Computed values

Within LDA, TeAsBr (space group P3m1, trigonal) is found to have an average volume per atom of 26.7 A^3/atom.

Within LDA, carbon dioxide (CO2) (space group P4_2/mnm, tetragonal) (input structure in space group P42/mnm) is found to have an average volume per atom of 12.2 A^3/atom. Measurements on CO2 (Pa-3) find a volume of 14.82 Å³/atom (150 K, diffraction).

BaRh2SnGe (space group I4mm) was studied in r2SCAN, where its average volume per atom equals 22.9 A^3/atom.

Within r2SCAN+rVV10, MgGe2Se5 (space group Pnma) is found to have an average volume per atom of 26.2 A^3/atom.

Within SevenNet-0 (machine-learned potential), Pt5PdGe2Si (space group Amm2, orthorhombic) is found to have an average volume per atom of 15.6 A^3/atom.

AuIn2 (space group P6_3/mmc, hexagonal) was studied in r2SCAN+SOC, where its average volume per atom equals 23.2 A^3/atom. Measurements on AuIn2 (Fm-3m) find a volume of 22.91 Å³/atom (diffraction).

Sr2Cu3O4Cl2 (space group I4/mmm, tetragonal) was studied in r2SCAN, where its average volume per atom equals 17.2 A^3/atom. As measured, Sr2Cu3O4Cl2 (I4/mmm) has a volume of 17.07 Å³/atom (diffraction).

AgGaC4N4 (space group P-43m, cubic) was studied in WC, where its average volume per atom equals 23.0 A^3/atom.

Within r2SCAN, Al2In2NPAs2 (space group Pmm2, orthorhombic) is found to have an average volume per atom of 21.0 A^3/atom.

Within r2SCAN, Ca2Au3Al5 (space group Cmc2_1, orthorhombic) is found to have an average volume per atom of 19.2 A^3/atom.

bcc sulphur hexafluoride (space group Im-3m, cubic) (at 2 gigapascals) was studied in rev-vdW-DF2 (remark: doubtful: two programs disagree under rev-vdW-DF2), where its average volume per atom equals 12.5 A^3/atom. Measurements on SF6 (C2/m) at ambient pressure find a volume of 12.64 Å³/atom (diffraction).

MgCd2ZnS3O (space group Pm, monoclinic) was studied in PBEsol, where its average volume per atom equals 20.1 A^3/atom.